DFT results

* MoTaN2 (P-6m2): r2SCAN bulk modulus B 357 GPa
* HfZr2N3 (I4/mmm): PBEsol bulk modulus B 276 GPa
* Ga3In3P2As2Sb2 (Pmm2), superlattice with a 1 + 1 repeat: PET-MAD-S 1.6+D3(BJ) (machine-learned potential) bulk modulus B 59 GPa
* ZnCdSSe (P3m1): LDA bulk modulus B 67 GPa
* tetragonal GeO2, under biaxial strain of -2.4% in the (001) plane: PBEsol bulk modulus B 275 GPa [expt.: unstrained GeO2 (P42/mnm): bulk modulus = 259 GPa (single crystal, ultrasonics)]
* cubic Laves phase Ir2Sc: PBE bulk modulus B 218 GPa
* BiPdEu (Pnma): r2SCAN bulk modulus B 66 GPa
* VTaC2 (P-6m2): SevenNet-l3i5 (machine-learned potential) bulk modulus B 222 GPa
* Np2Ni2Sn (P4/mbm): r2SCAN bulk modulus B 91 GPa
* Na2Ti2TeO8 (C2/m): r²SCAN+rVV10 bulk modulus B 84 GPa
* Nb2Ru5SnB2 (P4/mbm): PBE bulk modulus B 254 GPa
* anatase HfO2 (I4_1/amd): PET-OMAD-S (machine-learned potential) bulk modulus B 190 GPa [expt.: HfO2 (PbCl2 type, Pnma): bulk modulus = 340 GPa]
* AlB2-type HfB2 (P6/mmm), at a pressure of 10 GPa: PET-OMAD-S (machine-learned potential) bulk modulus B 263 GPa [expt.: HfB2 (P6/mmm): bulk modulus = 282 GPa (powder, radial X-ray diffraction under pressure)]
* CdLi2Ge (Fm-3m): r2SCAN bulk modulus B 45 GPa
* AlCu2Ni (P2/m): PBEsol bulk modulus B 164 GPa
* chalcopyrite-type LiPN2: PBEsol bulk modulus B 138 GPa